First-principles data

Within DFT (r2SCAN), intermetallic MnPtAu2 [P4/mmm] is found to have a states at the Fermi level of 0.20 per eV per atom. Within DFT (r2SCAN), B5N3PAs [Imm2] is found to have a volume of 8 Å³/atom. When Zr2Cu (I4/mmm) is measured, the formation enthalpy is -32.85 kJ/mol, or -0.1135 eV/atom (high-temperature calorimetry). Within DFT (r2SCAN), intermetallic Zr2Cu [C2/m] is found to have a formation energy of -0.1 eV/atom. Ag3Cl2F [I4/mmm] was studied in DFT (r2SCAN), where its mean Bader basin volume (Ag) equals 19.0 Å³, its mean Bader basin volume (Cl) equals 22.4 Å³ and its mean Bader basin volume (F) equals 13.6 Å³. intermetallic VRhGa2 [P-3m1] was studied in DFT (r2SCAN), where its volume equals 15 Å³/atom. Pd3Ge4 (palladium germanide) [R-3m] was studied in DFT (r2SCAN), where its bulk modulus equals 121 GPa. Within r2SCAN shifted to the HSE06 gap, Ba3Sc2O5Te [P4/mmm] is found to have a refractive index at 589 nm (across c) of 2.27 and a refractive index at 589 nm (along c) of 2.33. Within a dielectric-dependent hybrid with spin–orbit coupling, the junction between KxNa1−xNbO3 (x = 0.5) and KxAg1−xNbO3 (x = 0.5) grown on SrTiO3(001) is found to have a hole barrier from the first layer into the second of -0.476 eV, a computed first layer's gap of 3.110 eV and a computed second layer's gap of 2.588 eV.